We ran MACE-MPA-0 (machine-learned potential) on Ge3 S2 Se3 Sn2 in R3m and found that its lowest optical phonon at the zone centre (negative if imaginary) is 33.17 cm⁻¹.
We ran DFT (r2SCAN) on As1 B4 N2 P1 in P3m1 and found that its density of states within about 0.2 eV of the Fermi level is 0.041 states/eV per atom.
We ran DFT (r2SCAN) on a (110) slab of cubic Mg2Ge (top layer a half-occupied layer of Mg2Ge, then Mg2Ge, from the bulk band edges) and found that its surface ionization energy is 3.79 eV.
We ran r2SCAN+SOC on electrons in Ca2 N3 P1 in Cmce and found that its highest power factor over relaxation time (with a coefficient of at least 100 microvolt per K, 300 K) is 6.6 ×10¹⁰ W/(m K² s).
We ran r2SCAN+rVV10 on AuAsTe in Cm and found that its unscreened plasma energy of free electrons is 5.40 eV, its least unscreened plasma energy over polarisations is 4.22 eV, its lowest plasmon is 12.23 eV, its plasmonic quality −ε1/ε2 at 633 nm is 0.49, its sunlight absorbed by an opaque piece is 33 % and its daylight through a 10 nm film is 26 %.
We ran HSE06+SOC on electrons in In1 S1 in Pnnm and found that its Seebeck coefficient at 600 K (doping 1e+18 per cm³) is -528 μV/K, its Seebeck coefficient at 600 K (doping 1e+19 per cm³) is -332 μV/K and its Seebeck coefficient at 600 K (doping 1e+20 per cm³) is -152 μV/K.
When pyrope garnet Mg3Al2Si3O12 is calculated with hybrid DFT (HSE06), the calculated least direct gap is 7.11 eV and the calculated band gap with spin-orbit coupling is 7.06 eV. In the lab, it shows a band gap of 8.7 eV (pyrope, 300 K, normal-incidence specular reflectance).
We ran r2SCAN+rVV10 on C10H8N6 in P21 and found that its volume is 9.3 Å³ per atom. Measurements on C10H8N6 (P21) find a volume of 9.85 Å³/atom (296 K, diffraction).
When holes in Li1 N1 Sr1 in P42/mmc is calculated with HSE06+SOC, the highest power factor over relaxation time (300 K) is 6.3 ×10¹⁰ W/(m K² s), the highest power factor over relaxation time (600 K) is 15 ×10¹⁰ W/(m K² s) and the highest power factor over relaxation time (900 K) is 28 ×10¹⁰ W/(m K² s).
We ran DFT (r2SCAN) on Al1 As4 B1 In2 in R3m and found that its density is 5.036 g/cm³, its mean distance to the nearest neighbour is 2.368 Å, its lattice constant a is 4.025 Å, its lattice constant c is 39.98 Å and its mean distance from the B site to its 4 nearest neighbours is 2.318 Å.
We ran r2SCAN with HSE06 band edges on a missing lutetium atom (V_Lu) in Lu1 O6 Y3 in C2 (Wyckoff position 2a (0, 0.5, 0)) and found that its unpaired electrons (charge -2) is 1 and its unpaired electrons (charge -3) is 0.00.
We ran DFT (r2SCAN) on a (101) slab of Mn1 Pd5 S1 in P4/mmm (top layer a half-occupied layer of Pd, then Pd and Pd) and found that its tensile surface stress averaged over directions is 0.7 N/m.
When B1 Cr1 Pt1 in Cmcm is calculated with DFT (r2SCAN), the field gradient Vzz (Cr) is 0.54 ×10²¹ V/m², the field gradient's asymmetry (Cr) is 0.27, the quadrupole coupling size (Cr) is 1.97 MHz, the highest NQR line (Cr) is 0.999 MHz and the field gradient's asymmetry (B) is 0.49.
When Si1 Te4 Zn2 in P-42m is calculated with r2SCAN+rVV10, the energy above hull is 123 meV/atom, the cohesive energy is 2.82 eV/atom, the density is 5.10 g/cm³ and the formation energy with spin-orbit coupling is -0.210 eV/atom.
We ran DFT (r2SCAN) on the (101) surface of Ti5Mn3 in P4/mmm (ending in Mn over Mn and Mn) and found that its work function is 3.82 eV.
We ran DFT (r2SCAN) on Cu1 Pt2 Zn6 in C2/m and found that its width of hyperbolic range is 0.00 eV and its mean interband ε2 from 800 to 2500 nm is 39.